Computed values

Crystal & Symmetry & System & Functional & Remark & Calculated lowest direct bandgap [eV] & observed \\
\hline
copper zinc germanium selenide & Pmn21, #31 & - & TASK & - & 0.677 & Cu2ZnGeSe4 (I-4): band gap 1.38 eV (powder, diffuse reflectance) \\
TaMnIrAl & F-43m, #216 & +1.5% [111] uniaxial strain & BLYP & doubtful: the gap is so narrow that the bands may be crossed or inverted & 0.424 & - \\
K2AsF5 & I4mm & - & rSCAN & - & 5.794 & - \\
CsHSe & R3m, #160 & - & r2SCANh & - & 3.795 & - \\